Simulation summary

Formula; Space group; System; Theory; Remark; Result; measured
NbSe2; P63/mmc; sheet, 2 layers; PBE+D3(BJ); -; cleaving energy 0.65 J/m²; -
tetragonal NaSr₂Zn₂N₃; I4/mmm, no. 139; -; r²SCAN; -; "site magnetic moment (max.) 0.08 μ_B; magnetisation μ0M 0.01 T; absolute value of the spin polarization at EF 76 %; energy of the lowest non-ferromagnetic order relative to the ferromagnetic state 1 meV per magnetic atom"; -
tetragonal NaBaMgCu; P4/nmm, no. 129; -; GGA-PBEsol; -; mean atomic volume 30.2 Å^3/atom; -
zinc telluride; -; under 1.5 GPa; PBE0@PBE; -; calculated electronic band gap 3.07 eV; ZnTe (F-43m) at ambient pressure: band gap = 2.39 eV (2 K)
vanadium(IV) fluoride; -; O on the F site (1-fold site) in a sheet, dopant: O, 12.5%; PBE+U; doubtful; IP 9.30 eV; -
InScO3; P3m1; -; SevenNet-0 (machine-learned potential); -; "stiffness matrix element C11 226.3 GPa; stiffness matrix element C12 139.7 GPa; stiffness matrix element C13 70.79 GPa; stiffness matrix element C33 162.7 GPa; stiffness matrix element C44 46.30 GPa"; -
hexagonal Li₂BaSrBi₂; P-6m2, no. 187; -; r2SCAN+rVV10; -; "hole effective mass in the heaviest direction 0.65 mₑ; separation ΔE between the top valence band and the next lower band at the hole band edge 0.11 eV; smallest vertical gap to the next band up among states near the conduction band edge 0.09 eV; minimum splitting between the top two valence bands near the VBM 0.03 eV; larger of the average electron and hole effective masses 0.42 mₑ; contrast between the preferred directions of electrons and holes 22.3"; -
hcp titanium; -; -; optB88-vdW; -; "DOS near EF (about ±0.2 eV) 1.093 states/eV per atom; average vF 2.548 10⁵ m/s; free-carrier plasma energy averaged over all directions 3.889 eV; intraband plasma frequency ωp (E ∥ ab) 3.858 eV; Drude plasma energy ħω_p along the c axis 3.951 eV; (ρλ)_avg over directions 11.55 10⁻¹⁶ Ω m²"; plasma energy = 2.52 eV (Drude fit by eye to infrared optical constants)
delta-TiCu; -; -; GGA-PBE; -; "crystallographic density Dx 6.45 g/cm^3; decomposition energy ΔEd (compound minus competing phases) 94 meV atom⁻¹; cohesive energy per atom 4.46 eV atom⁻¹; D(EF) 1.34 per eV per atom"; TiCu (amorphous): density = 6.25 g/cm³
hcp Ag; P63/mmc; +3% uniaxial strain along [1-100]; GGA-PBEsol; -; "lowest Γ-point phonon frequency excluding acoustic modes (imaginary reported as negative) 69.22 1/cm; e-ph coupling constant 0.147; average distance an electron travels between collisions at 300 K 43.27 nm"; unstrained Ag (Fm-3m): electron–phonon coupling constant = 0.1 (point-contact (transport-like) lambda, free-electron model, point-contact spectroscopy)
trigonal IrSeBr; P-3m1, no. 164; -; r²SCAN; -; "crystallographic density Dx 8.24 g/cm^3; decomposition energy ΔEd (compound minus competing phases) 25 meV atom⁻¹; cohesive energy per atom 4.03 eV atom⁻¹"; -
tetragonal AgGaSiTe₄; I-4, no. 82; -; HSE; -; calculated electronic band gap 0.88 eV; -
tetragonal RhPtIr₂; P4/mmm, no. 123; -; RPBE; -; "DOS near EF (about ±0.2 eV) 1.191 states/eV per atom; average vF 4.291 10⁵ m/s"; -
trigonal MoSSe; P3m1, no. 156; sheet, thickness of 3 layers; r2SCAN+D3(BJ); -; cleaving energy 0.49 J/m²; -
+1.5%-strained Si with one Tl atom knocked off its site; -; -; VASP (LDA); -; "displacement energy Ed 12.6 eV; FP formation energy 6.19 eV; Ea (return) 0.660 eV; pair relaxation volume -6.32 Å^3"; -
monoclinic uranyl metaborate; C2, no. 5; -; r2SCAN+rVV10; -; mean atomic volume 12.5 Å^3/atom; volume = 12.88 Å³/atom (296 K, diffraction)
berndtite (stannic sulfide); P-3m1, no. 164; +0.75% equibiaxial strain in (0001); PBE+D3(BJ); doubtful; hole eff. mass (directional harmonic avg.) 0.563 mₑ; -
B19 MgCd; -; -; GGA-PBEsol; -; "DOS near EF (about ±0.4 eV) 0.297 states/eV per atom; polycrystalline shear modulus in the Voigt-Reuss-Hill approximation 22.15 GPa; VRH Young's modulus 58.10 GPa; VRH Poisson's ratio 0.311; longitudinal sound velocity vl (polycrystalline) 3.819 km/s; polycrystalline shear wave velocity 1.998 km/s"; -
defect chalcopyrite cadmium gallium telluride; I-4, no. 82; -; PET-OMAD-S (machine-learned potential); -; bulk elastic modulus 29 GPa; -
platinum; -; -; r²SCAN; -; mean atomic volume 15.3 Å^3/atom; volume = 15.08 Å³/atom (diffraction)
cubic RhPdIn₂; Fm-3m, no. 225; -; r²SCAN; -; bulk elastic modulus 152 GPa; -
antifluorite dilithium sulfide; Fm-3m, no. 225; +1.2% equibiaxial strain in (111); GGA-PBEsol; -; electron band mass 0.40 mₑ; -
orthorhombic CsHgInF₆; Pmmm, no. 47; -; r2SCAN+rVV10; -; "shear modulus G 14 GPa; elastic modulus 36 GPa"; -
Ti3NTe; Cmcm; -; r²SCAN; -; calculated electronic band gap 0.00 eV; -